| Element | First ionization potential (eV) |
|---|---|
| H | 13.60 |
| He | 24.59 |
| Li | 5.39 |
| Be | 9.32 |